{"formula": "MgCdSTe", "sg": "R3m", "xc": "PET-OMAD-S (machine-learned potential)", "lowest optical phonon frequency at Γ (imaginary shown as negative) [cm-1]": 46.83, "average linear thermal expansion coefficient at room temperature [ppm/°C]": 7.564, "Grüneisen coefficient at a temperature of 300 K": 0.729, "molar heat capacity at constant pressure and 300 K [J/(mol K)]": 94.44, "third-law entropy at 298.15 K [J/(mol K)]": 149.84}
{"formula": "Al₃Ga", "sg": "Pm3̄m, no. 221", "xc": "r²SCAN", "lowest optical phonon frequency at Γ (imaginary shown as negative) [cm-1]": 129.9, "average linear thermal expansion coefficient at room temperature [ppm/°C]": 21.37, "Grüneisen coefficient at a temperature of 300 K": 2.187, "molar heat capacity at constant pressure and 300 K [J/(mol K)]": 97.68, "third-law entropy at 298.15 K [J/(mol K)]": 123.40}
{"formula": "CaYSe₂", "sg": "P4/mmm, no. 123", "xc": "PET-OMAD-S (machine-learned potential)", "lowest optical phonon frequency at Γ (imaginary shown as negative) [cm-1]": 80.05, "average linear thermal expansion coefficient at room temperature [ppm/°C]": 10.55, "linear thermal expansivity normal to the c-axis at room temperature [ppm/°C]": 10.70, "c-axis coefficient of thermal expansion (CTE) at room temperature [ppm/°C]": 10.25, "Grüneisen coefficient at a temperature of 300 K": 1.343, "molar heat capacity at constant pressure and 300 K [J/(mol K)]": 96.32}
{"formula": "HfPdSi", "sg": "Pnma, no. 62", "xc": "GGA-PBEsol", "lowest optical phonon frequency at Γ (imaginary shown as negative) [cm-1]": 104.6, "average linear thermal expansion coefficient at room temperature [ppm/°C]": 7.909, "Grüneisen coefficient at a temperature of 300 K": 1.848, "molar heat capacity at constant pressure and 300 K [J/(mol K)]": 68.82, "third-law entropy at 298.15 K [J/(mol K)]": 89.28}
{"formula": "α-VIr", "sg": "Cmmm, no. 65", "xc": "GGA-PBEsol", "lowest optical phonon frequency at Γ (imaginary shown as negative) [cm-1]": 121.9, "average linear thermal expansion coefficient at room temperature [ppm/°C]": 6.809, "Grüneisen coefficient at a temperature of 300 K": 2.111, "molar heat capacity at constant pressure and 300 K [J/(mol K)]": 47.72, "third-law entropy at 298.15 K [J/(mol K)]": 60.62}
{"formula": "TiSiO₄", "sg": "Cmmm, no. 65", "xc": "PET-OMAD-S (machine-learned potential)", "lowest optical phonon frequency at Γ (imaginary shown as negative) [cm-1]": 138.2, "average linear thermal expansion coefficient at room temperature [ppm/°C]": 5.443, "Grüneisen coefficient at a temperature of 300 K": 1.292, "molar heat capacity at constant pressure and 300 K [J/(mol K)]": 101.40, "third-law entropy at 298.15 K [J/(mol K)]": 75.96}
{"formula": "BNbO4", "sg": "I41/amd", "xc": "PET-OMAD-S (machine-learned potential)", "lowest optical phonon frequency at Γ (imaginary shown as negative) [cm-1]": 140.4, "average linear thermal expansion coefficient at room temperature [ppm/°C]": 3.203, "linear thermal expansivity normal to the c-axis at room temperature [ppm/°C]": 3.218, "c-axis coefficient of thermal expansion (CTE) at room temperature [ppm/°C]": 3.173, "Grüneisen coefficient at a temperature of 300 K": 0.848, "molar heat capacity at constant pressure and 300 K [J/(mol K)]": 91.86}
{"formula": "C₂GeSi₇", "sg": "Imm2, no. 44", "xc": "r²SCAN", "lowest optical phonon frequency at Γ (imaginary shown as negative) [cm-1]": 109.7, "average linear thermal expansion coefficient at room temperature [ppm/°C]": 2.811, "Grüneisen coefficient at a temperature of 300 K": 0.522, "molar heat capacity at constant pressure and 300 K [J/(mol K)]": 187.6, "third-law entropy at 298.15 K [J/(mol K)]": 175.7}
{"formula": "Ir₃Te₈", "sg": "R3̄, no. 148", "xc": "GGA-PBEsol", "lowest optical phonon frequency at Γ (imaginary shown as negative) [cm-1]": 59.20, "average linear thermal expansion coefficient at room temperature [ppm/°C]": 8.349, "Grüneisen coefficient at a temperature of 300 K": 1.178, "molar heat capacity at constant pressure and 300 K [J/(mol K)]": 269.5, "third-law entropy at 298.15 K [J/(mol K)]": 433.3}
{"formula": "MoAs₂", "sg": "C2/m, no. 12", "case": "initial structure: C2", "xc": "r²SCAN", "lowest optical phonon frequency at Γ (imaginary shown as negative) [cm-1]": 141.7, "average linear thermal expansion coefficient at room temperature [ppm/°C]": 8.178, "Grüneisen coefficient at a temperature of 300 K": 1.602, "molar heat capacity at constant pressure and 300 K [J/(mol K)]": 70.98, "third-law entropy at 298.15 K [J/(mol K)]": 87.90}
{"formula": "Pt2Mo-type MoNi₂", "xc": "PET-OMAD-S (machine-learned potential)", "lowest optical phonon frequency at Γ (imaginary shown as negative) [cm-1]": 164.4, "average linear thermal expansion coefficient at room temperature [ppm/°C]": 9.239, "Grüneisen coefficient at a temperature of 300 K": 2.074, "molar heat capacity at constant pressure and 300 K [J/(mol K)]": 70.41, "third-law entropy at 298.15 K [J/(mol K)]": 84.06}
{"formula": "hcp Ba", "sg": "P63/mmc", "xc": "GGA-PBEsol", "lowest optical phonon frequency at Γ (imaginary shown as negative) [cm-1]": 28.26, "average linear thermal expansion coefficient at room temperature [ppm/°C]": 18.50, "linear thermal expansivity normal to the c-axis at room temperature [ppm/°C]": 17.22, "c-axis coefficient of thermal expansion (CTE) at room temperature [ppm/°C]": 21.04, "Grüneisen coefficient at a temperature of 300 K": 0.628, "molar heat capacity at constant pressure and 300 K [J/(mol K)]": 26.22, "measured": "heat capacity = 26.4 J/(mol K) (II, 298 K); Ba (Im-3m): linear thermal expansion coefficient = 18 10⁻⁶/K (273 to 373 K), linear thermal expansion coefficient = 18.8 10⁻⁶/K (298 K), linear thermal expansion coefficient = 20.6 10⁻⁶/K (298 K, CRC Handbook value), Grüneisen parameter = 0.9 (298 K, approximate)"}
{"formula": "O3-NaScO₂", "sg": "R3̄m, no. 166", "xc": "GGA-PBEsol", "lowest optical phonon frequency at Γ (imaginary shown as negative) [cm-1]": 167.9, "average linear thermal expansion coefficient at room temperature [ppm/°C]": 13.30, "linear thermal expansivity normal to the c-axis at room temperature [ppm/°C]": 10.34, "c-axis coefficient of thermal expansion (CTE) at room temperature [ppm/°C]": 19.22, "Grüneisen coefficient at a temperature of 300 K": 1.490, "molar heat capacity at constant pressure and 300 K [J/(mol K)]": 81.96}
{"formula": "L12 TiAl₃", "sg": "Pm3̄m, no. 221", "xc": "r²SCAN", "lowest optical phonon frequency at Γ (imaginary shown as negative) [cm-1]": 271.9, "average linear thermal expansion coefficient at room temperature [ppm/°C]": 10.69, "Grüneisen coefficient at a temperature of 300 K": 1.570, "molar heat capacity at constant pressure and 300 K [J/(mol K)]": 90.00, "third-law entropy at 298.15 K [J/(mol K)]": 88.48, "measured": "TiAl3 (I4/mmm): linear thermal expansion coefficient = 13.5 10⁻⁶/K; TiAl3 (I4/mmm): heat capacity = 90.48 J/(mol K) (powder, 298.15 K, adiabatic calorimetry), standard entropy = 94.56 J/(mol K) (298 K)"}
{"formula": "WMoPt₂", "sg": "P4/mmm, no. 123", "xc": "PET-OMAD-S (machine-learned potential)", "lowest optical phonon frequency at Γ (imaginary shown as negative) [cm-1]": 89.53, "average linear thermal expansion coefficient at room temperature [ppm/°C]": 7.333, "linear thermal expansivity normal to the c-axis at room temperature [ppm/°C]": 11.43, "c-axis coefficient of thermal expansion (CTE) at room temperature [ppm/°C]": -0.860, "Grüneisen coefficient at a temperature of 300 K": 2.433, "molar heat capacity at constant pressure and 300 K [J/(mol K)]": 97.40}
{"formula": "Sc₂InAlN₄", "sg": "P2/m, no. 10", "xc": "r²SCAN", "lowest optical phonon frequency at Γ (imaginary shown as negative) [cm-1]": 143.2, "average linear thermal expansion coefficient at room temperature [ppm/°C]": 9.816, "Grüneisen coefficient at a temperature of 300 K": 2.210, "molar heat capacity at constant pressure and 300 K [J/(mol K)]": 155.92, "third-law entropy at 298.15 K [J/(mol K)]": 138.24}